r²SCAN run on NaV2O4 (space group C2/c) finished: magnetic moment = 0.43 μB/atom
r2SCAN+U run on CrSb₂O₆ (space group P3̄) finished: magnetic moment = 0.00 μB/atom
r²SCAN run on Ti₂Te (space group P6₃/mmc), on the lattice of Pt2Te finished: magnetic moment = 0.69 μB/atom
r²SCAN run on Ni14CuSn (space group Amm2) finished: magnetic moment = 0.55 μB/atom
r²SCAN run on Li₂Hf₂IrPtAlSn (space group R3m) finished: magnetic moment = 0.00 μB/atom
r²SCAN run on MgAl₂SiO₆ (space group Pnma) finished: magnetic moment = 0.00 μB/atom
r²SCAN run on Co₂MnSn (space group Fm3̄m) finished: magnetic moment = 1.30 μB/atom [experimental value: saturation moment per atom 1.27 μB]
r²SCAN run on CeSb (space group Fm3̄m) (remark: the magnetic order is undecided) finished: magnetic moment = 0.00 μB/atom [experimental value: saturation moment per atom 1 μB (field-aligned paramagnetic phase above the 1/3 plateau, single crystal, SQUID magnetometry)]
r2SCAN+rVV10 run on WOTe₇Cl₅ (space group Pcca) finished: magnetic moment = 0.00 μB/atom
r²SCAN run on MnAl₂Ge (space group Cmcm) finished: magnetic moment = 0.00 μB/atom
HSE run on Fe₅Ni (space group P4/mmm), +3% uniaxial strain along [001], other dimensions held (remark: not the ground state) finished: magnetic moment = 2.66 μB/atom
r²SCAN run on Gd₃Cu₂Ge₄ (space group C2/m) finished: magnetic moment = 2.42 μB/atom
r²SCAN run on Sr2Rh4Bi3Sb (space group P-4m2) finished: magnetic moment = 0.00 μB/atom
r²SCAN run on Zr₇B₈N₃ (space group R3̄m) finished: magnetic moment = 0.00 μB/atom
r²SCAN run on Bi₈Cu₇RuO₈Se₈ (space group P4̄m2) (remark: the magnetic order is undecided) finished: magnetic moment = 0.09 μB/atom
r²SCAN run on NiIr2Ga3 (space group P-3m1) finished: magnetic moment = 0.00 μB/atom
r²SCAN run on SnMoO4 (space group I41md) finished: magnetic moment = 0.33 μB/atom
r2SCAN+U+rVV10 run on RbMn₂PuBr₈ (space group P3̄) finished: magnetic moment = 0.00 μB/atom
r2SCAN+U run on Y₄CoCr₃O₁₂ (space group P1̄) finished: magnetic moment = 0.15 μB/atom
r²SCAN run on Sc₃Sb₃N₂ (space group P3̄m1) finished: magnetic moment = 0.00 μB/atom
r²SCAN run on PdAlIrO₆ (space group P3̄1c) finished: magnetic moment = 0.22 μB/atom
HSE run on inverse Heusler Fe₂CoSi, +3% biaxial strain in the (001) plane, other dimensions held (remark: doubtful: the run may have ended in a false, metastable or unconverged electronic or spin state) finished: magnetic moment = 1.67 μB/atom [experimental value: unstrained Fe2CoSi (F-43m): saturation moment per atom 1.3 μB (polycrystal, 1.8 K, SQUID magnetometry)]
r2SCAN+U run on MnSnF6 (space group P312) finished: magnetic moment = 0.00 μB/atom
r2SCAN+rVV10 run on C22H32N2NiO10 (space group P1) finished: magnetic moment = 0.03 μB/atom
r2SCAN+rVV10 run on CoPdSe₄ (space group P2/m) finished: magnetic moment = 0.00 μB/atom
r²SCAN run on Gd16Si8O37 (space group P1) (remark: the magnetic order is undecided) finished: magnetic moment = 0.23 μB/atom
r²SCAN run on Ra₂YbNbO₆ (space group Fm3̄m) finished: magnetic moment = 0.10 μB/atom
HSE run on Zr₆CuAs₂, thin film exposing the (101̄0) face, about 13 Å thick (on the ordered crystal's own axes), with Ti for the outermost Zr finished: magnetic moment = 0.29 μB/atom
r²SCAN run on Mo₉Ge (space group P1̄) finished: magnetic moment = 0.00 μB/atom
r²SCAN run on Ca₃MgZn (space group Pm3̄m) finished: magnetic moment = 0.13 μB/atom
GGA-PBEsol run on Ni₈N (space group Fm3̄m) finished: magnetic moment = 0.25 μB/atom
r²SCAN run on KCoIO6 (space group P312) finished: magnetic moment = 0.00 μB/atom